Compound  Symmetry  Case  expt.  Theory  Remark  Result
Cs3B6H12Se4Br  P63mc  Be on the B site (BeB), Wyckoff 6c, x = 0.44, y = 0.56, z = 0.67, at equilibrium with the competing phases the host would decompose into  -  r²SCAN with HSE06 band edges  further charges may be stable  formation energy with Fermi level in mid gap 2.02 eV
BaAg2GeS4  I222  -  -  DFT-r2SCAN  without LO-TO splitting  top optical phonon 384 cm-1
TiCoB  Pnma  -  -  DFT-r2SCAN  -  quadrupole coupling size (Co) 28.1 MHz; highest NQR line (Co) 5.58 MHz; field gradient Vzz (B) 0.24 ×10²¹ V/m²; field gradient's asymmetry (B) 0.33; quadrupole coupling size (B) 0.238 MHz; highest NQR line (B) 0.121 MHz
Rh4Ir4Pt5  I4/m  -  -  DFT-r2SCAN  -  interband ε2 (3 eV) 14; interband ε2 (5 eV) 4.3
Ba2CdNpS5  Cmc21  -  -  r²SCAN+rVV10  -  field gradient Vzz (Cd) 16.2 ×10²¹ V/m²; field gradient's asymmetry (Cd) 0.50
Sr2ZnS3  Pnma  holes  -  HSE06 with spin–orbit coupling  -  Seebeck coefficient at 900 K (doping 1e+18 per cm³) 720 μV/K; Seebeck coefficient at 900 K (doping 1e+19 per cm³) 522 μV/K; Seebeck coefficient at 900 K (doping 1e+20 per cm³) 326 μV/K; Seebeck coefficient at 900 K (doping 1e+21 per cm³) 145 μV/K
tetragonal tin dioxide (100)/cubic barium oxide (100) heterointerface  -  -  -  r²SCAN+rVV10 with HSE06 band edges  -  valence offset (film less substrate) -2.72 eV; conduction offset (film less substrate) -3.09 eV
cubic perovskite SrFeO3  Pm-3m  -  saturation moment per atom = 0.7 μB (in a saturating field, 4 K, pulsed-field magnetization along [111])  r²SCAN+rVV10  -  net moment 0.8 μB/atom
Sc2TeS2  Immm  holes  -  HSE06 with spin–orbit coupling  -  highest power factor over relaxation time (300 K) 5.8 ×10¹⁰ W/(m K² s); highest power factor over relaxation time (600 K) 18 ×10¹⁰ W/(m K² s); highest power factor over relaxation time (900 K) 33 ×10¹⁰ W/(m K² s)
CaIrCu  Imma  using the CaIrPd cell parameters  -  DFT-HSE06  -  density of states within about 0.2 eV of the Fermi level 0.534 states/eV per atom
Sr2HfNiO6  P4/mmm  -0.75% biaxial strain in the (110) plane  -  DFT-r2SCAN  -  strain normal to the (110) plane 0.553 %
K2VTe3O12(10-17) surface  R-3m  -  -  DFT-r2SCAN  -  surface energy 0.7 J/m2
La8As4PSe3  R-3m  -  -  r²SCAN+rVV10  -  colour CIELAB (L*) 60; colour CIELAB (a*) -5; colour CIELAB (b*) -1; colour CIELAB (C*) 5
ScNiAl2  Cmcm  -  -  HISS  -  computed band gap 0.0 eV
RuAl2  I4/mmm  Sb on the Ru site (SbRu), 1-in-9 replacement  -  PET-OMat-S+D3(BJ) (machine-learned potential)  -  substitution energy 5.5 eV
Ti6TaCo5  Immm  -  -  DFT-r2SCAN  -  states at Fermi level with spin-orbit coupling 0.58 per eV per atom; cohesive energy with spin-orbit coupling 5.13 eV/atom
SrTi2HfO6  P4/mmm  -  -  DFT-r2SCAN  -  lattice constant a 3.879 Å; lattice constant c 7.650 Å; density 6.604 g/cm³; mean distance to the nearest neighbour 2.062 Å; shortest distance from Sr to its first shell of neighbours 2.743 Å; longest distance from Sr to its first shell of neighbours 2.907 Å
In8Bi  I4/mmm  (110) surface  -  r²SCAN+rVV10  -  surface energy 0.5 J/m2
Bi4In2S9  P-3c1  -  -  HSE06 with spin–orbit coupling  -  undoped conductivity over relaxation time (a, 600 K) 0.00082 ×10¹⁸ per Ω m s; undoped conductivity over relaxation time (a, 900 K) 0.024 ×10¹⁸ per Ω m s
Ti3O  P-31c  -  -  DFT-r2SCAN  -  interband ε2 (0.5 eV) 32; interband ε2 (0.75 eV) 44; interband ε2 (1 eV) 40; interband ε2 (1.25 eV) 35; interband ε2 (1.5 eV) 28; interband ε2 (2 eV) 24
HfPd6Ge  Cmmm  -  -  DFT-r2SCAN  -  resistivity times mean free path along worst axis 35.1 ×10⁻¹⁶ Ω m²
Rh2O3  Pbcn  interstitial O, in the growth that favours it most  -  r²SCAN with HSE06 band edges  -  formation energy with Fermi level at valence band top (charge +2) 2.86 eV; formation energy with Fermi level at valence band top (charge +1) 3.79 eV; formation energy with Fermi level at valence band top (charge 0) 4.40 eV; formation energy with Fermi level at valence band top (charge -1) 6.86 eV; formation energy with Fermi level at valence band top (charge -2) 9.12 eV
LaRhAg  Pmma  -  -  DFT-r2SCAN  -  reflectance (450 nm) 49 %; reflectance (550 nm) 54 %; reflectance (633 nm) 54 %; reflectance (650 nm) 55 %
FrGaCr2O8  P-3  -  -  r²SCAN+U  -  nearest neighbours (Cr–O) 1.60 Å; nearest neighbours (Ga–O) 1.96 Å; nearest neighbours (Fr–O) 3.18 Å